First-principles data

* In₃O₄P (space group P6₃, hexagonal), O vacancy, site 2b at 1/3 2/3 0.19, in the growth that favours it most: r²SCAN with HSE06 band edges (remark: further charges may be stable) E_f(q = 0, EF = E_VBM) 1.30 eV
* Al₁₅Ba₂Mg₂ (space group R-3m, rhombohedral): r²SCAN+rVV10 shear modulus 35 GPa, E 89 GPa
* Sr3Mg2Ga9 (space group Immm): DFT-r2SCAN Ga 4s orbital occupancy per atom 1.2, mean energy of the filled gallium 4s states measured from the Fermi level -6.44 eV, Ga 4p orbital occupancy per atom 2.5, mean energy of the filled gallium 4p states measured from the Fermi level -2.90 eV
* Fe₈Hf₃V (space group R3m, rhombohedral): DFT-r2SCAN theoretical band gap with SOC 0.00 eV
* AsF₅Pb (space group P1, triclinic): DFT-r2SCAN energy above hull (E_hull) 43 meV per atom, atomization energy per atom 3.79 eV atom⁻¹, D_calc 5.99 g cm⁻³, E_form (SOC) -2.294 eV atom⁻¹
* AgAsSr (space group I4₁md, tetragonal): r²SCAN+rVV10 imaginary part of the dielectric constant due to interband transitions at 0.5 eV 1.1, imaginary part of the dielectric constant due to interband transitions at 0.75 eV 1.6, imaginary part of the dielectric constant due to interband transitions at 1 eV 2.5, imaginary part of the dielectric constant due to interband transitions at 1.25 eV 3.3, imaginary part of the dielectric constant due to interband transitions at 1.5 eV 5.2, imaginary part of the dielectric constant due to interband transitions at 2 eV 13
* BaSrNF (space group R3m): GW (G₀W₀@r²SCAN) theoretical Eg 2.94 eV
* Th5Si4 (space group P6/mmm), (11-20) surface: DFT-r2SCAN surface energy per unit area 1.43 J/m²
* Eu₅O₁₅Ta₄ (space group P-3m1, trigonal): DFT-r2SCAN density of states at the Fermi level 0.23 per eV per atom
* Ca₂PaS₆Tl₃ (space group C2/m, monoclinic): r²SCAN+rVV10 electron m* at 17° relative to the a axis 26 m0, electron effective mass along the b axis 28 m0, conduction-band effective mass at 17° from the normal to the (001) plane 33 m0
* BiLaS (space group P4/nmm, tetragonal): DFT-r2SCAN ρ(300 K) 15.0 micro-ohm cm
* As₂F₁₂Pd (space group P-1, triclinic): r²SCAN+rVV10 K/G 1.75, speed of longitudinal sound waves 3.34 km/s, transverse elastic wave velocity vt 1.90 km/s, mean sound velocity vm 2.12 km/s, TD 273 K, minimum lattice contribution to the thermal conductivity 0.75 W/m·K
* CoCuZr₆ (space group I4/mmm, tetragonal): DFT-r2SCAN magnetic ordering (Curie) temperature 197 K, MFA critical temperature Tc 256 K, Curie–Weiss temperature 256 K, magnon energy bandwidth 204 meV
* AsIr₂SbZr₂ (space group Pm, monoclinic): DFT-r2SCAN nearest-neighbour bond length d(Zr–Ir) 2.63 angstrom, nearest-neighbour bond length d(Ir–As) 2.64 angstrom, nearest-neighbour bond length d(Ir–Sb) 2.70 angstrom
* SeTeTi (space group P3m1, trigonal): r²SCAN+rVV10 volume per atom 24.8 A^3/atom
* CeLi₂P₂ (space group P-3m1, trigonal), holes: r²SCAN with spin–orbit coupling (remark: The undoped crystal's own electrons and holes change the coefficient by 10 μV/K or more up to 10¹⁸ per cm³ at 600 K and up to 10¹⁹ at 900 K, and the second set's often at heavier doping and lower temperature too. Those values hang on the gap, and on giving electrons and holes the same relaxation time. r2SCAN usually makes a gap too narrow. HSE06 gives these bands a gap of 1.36 eV) Seebeck coefficient α for a doping density of 1e+18/cm³ at 900 K 561 μV K⁻¹, Seebeck coefficient α for a doping density of 1e+19/cm³ at 900 K 556 μV K⁻¹, Seebeck coefficient α for a doping density of 1e+20/cm³ at 900 K 469 μV K⁻¹, Seebeck coefficient α for a doping density of 1e+21/cm³ at 900 K 279 μV K⁻¹
* C13H18N2O4S (space group P-1): r²SCAN with spin–orbit coupling magnitude of the valence-band spin splitting 0.00 meV, spin-splitting parameter α of the valence band 0.00 eV Å, conduction-electron spin splitting 0.00 meV, spin-splitting coefficient αCB 0.00 eV Å
* Fe₂Mg₂Y (space group I4/mmm, tetragonal): SevenNet-0 (machine-learned potential) volume per atom 19.6 A^3/atom
* K4SbBr (space group C2/c): r²SCAN+rVV10 volume per atom 46.3 A^3/atom
* Mg₄Se₅Zn (space group R3m, rhombohedral): DD-RSH-CAM+SOC theoretical Eg 3.70 eV
* ScTe (space group P-6m2, hexagonal): r²SCAN+rVV10 Js 0.20 T, spin polarization at the Fermi level -14 %
* S₃Sb₂ (space group C2/m, monoclinic), CB electrons: r²SCAN with spin–orbit coupling (S²σ/τ)_max at room temperature 8.4 ×10¹⁰ W/(m K² s), (S²σ/τ)_max at T = 600 K 20 ×10¹⁰ W/(m K² s), (S²σ/τ)_max at T = 900 K 28 ×10¹⁰ W/(m K² s)
* Cd₃Mg₂S₄Te (space group R3m, rhombohedral), neutral Cd antisite on the Mg site (next to 1 S and 3 Te), 40-atom cell: DFT-HSE06 theoretical largest gap near EF 1.107 eV, theoretical ε(lowest unoccupied) − ε(highest occupied) 1.107 eV
* BaAg2SnS4 (space group I222): DFT-r2SCAN volume per atom 25.4 A^3/atom [observed: volume 24.78 Å³/atom (diffraction)]
* As₂CdMg₂ (space group Fdd2, orthorhombic), start: r²SCAN: GW (G₀W₀@r²SCAN) theoretical Eg 1.47 eV
* Cs₃Sb₂Te₆Y (space group C2/m, monoclinic): r²SCAN+rVV10 volume per atom 39.0 A^3/atom
* y-O₇Si₂Y₂, vanadium dopant on an Y site: r²SCAN with HSE06 band edges (remark: further charges may be stable) number of unpaired electrons per defect of charge +2 0.00, number of unpaired electrons per defect of charge +1 1, number of unpaired electrons per defect of charge 0 2, number of unpaired electrons per defect of charge -1 3
* Ga2Al5IrO12 (space group R3): DFT-HSE06 HSE06 Fermi surface complexity factor for electrons 1, HSE06 conduction-band effective mass in the light-mass direction 0.39 m0, HSE06 conduction-band effective mass in the heavy-mass direction 0.42 m0, minimum vertical separation between the two lowest conduction bands near the CBM (HSE06) 0.79 eV, assured electron Fermi-surface complexity factor Nv*K* at the HSE06 level 1, assured m*_DOS,e (HSE06) 0.39 m0
* Cu₃S₈V₄ (space group Cm, monoclinic): DFT-r2SCAN ρλ along the worst axis 281 ×10⁻¹⁶ Ω m², current spin polarisation P 100 %
* chalcopyrite CuBS₂(101) on a tetragonal CuInSe₂(101) substrate, lattice match 2: r²SCAN+rVV10 work of interfacial separation 0.829 J/m², shortest distance across the interface 2.25 angstrom, dipole-induced potential shift at the interface -0.144 eV
* Cd₂HgTe₃ (space group Cmc2₁, orthorhombic): r²SCAN+rVV10 maximum phonon frequency 161 cm-1, highest LO phonon frequency at Γ 161 cm-1, average phonon frequency ⟨ω⟩ 95 cm-1, Debye temperature θD from the average phonon frequency 182 K, maximum phonon gap 14 cm-1, E_ZPE 17.7 meV per atom
* Ag₄Cd₃Sn (space group Pmma, orthorhombic), compare: mixture: RPBE GGA-RPBE atomic volume 21.13 A^3/atom, energy of formation E_f at the RPBE level -0.017 eV atom⁻¹